Simulation summary

| compound | space group | system | measured | method | remark | result |
|---|---|---|---|---|---|---|
| β-Ga2O3/β-Al0.75In0.25GaO3 on β-Al0.75In0.25GaO3(001) | - | - | - | a dielectric-dependent hybrid with spin–orbit coupling | - | electron barrier from the first layer into the second 0.428 eV; theoretical first layer's gap 5.039 eV; theoretical second layer's gap 5.496 eV |
| Ag₂Zn₀.₅Fe₀.₅SiS₄ | Pc | randomly mixed alloy | - | DFT (r2SCAN) | - | volume 21 Å³ per atom |
| Nb₂Se₉ | P-1 | - | - | r2SCAN+rVV10 | - | bulk modulus 21 GPa |
| ZnInGaO₄ (IGZO) | R3m | - | ZnInGaO4 (R-3m): band gap 3.5 eV (single crystal), band gap 3.27 eV (powder, optical gap) | hybrid DFT (HSE06) | - | theoretical least direct gap 3.01 eV; theoretical band gap with spin-orbit coupling 3.00 eV |
| Ti₂NbC | C2/m | - | - | HISS | - | density of states within about 0.2 eV of the Fermi level 0.606 states/eV per atom; mean Fermi velocity 3.703 10⁵ m/s |
| θ-aluminium oxide | C2/m | - | - | r2SCAN+U | - | net magnetic moment 0.0 μB per atom |
| amorphous In78Zn22 oxide | - | - | - | r2SCAN+rVV10 | a learned potential made the glass | Cahill-Pohl minimum thermal conductivity at 300 K 0.90 W/(m K); Cahill-Pohl minimum thermal conductivity at high temperature 1.0 W/(m K); longitudinal speed of sound 5.05 km/s; transverse speed of sound 2.47 km/s |
| Ni₂CuZn | C2/m | - | - | DFT (PBEsol) | - | longitudinal speed of sound in a polycrystal 5.522 km/s; transverse speed of sound in a polycrystal 2.771 km/s; elastic Debye temperature 414.5 K |
| CaAuP | P6₃/mmc | - | - | DFT (r2SCAN) | - | density 7.14 g/cm³; energy above competing phases -86 meV/atom; cohesive energy 3.98 eV/atom; states at Fermi level 0.05 per eV per atom |
| ZnAl10O16 | R3m | at 300 K | - | DFT (r2SCAN) | - | cubic forces at classical thermal displacements percent of harmonic 11; four phonon percent of heat carrying phonons scattering 2; tunnelling percent of conductivity 6 |
| CoMnTeO₆ | P4₂nm | at 300 K | - | r2SCAN+U | - | cubic forces at classical thermal displacements percent of harmonic 14; four phonon percent of heat carrying phonons scattering 3; tunnelling percent of conductivity 1 |
| MgV₂O₂(PO₄)₂ | P1 | - | - | r2SCAN+U | - | effective density of valence states at 300 K 4.9e+20 per cm³; distance to the next valence band of its spin 0.11 eV; distance to the valence top of the other spin 1.33 eV |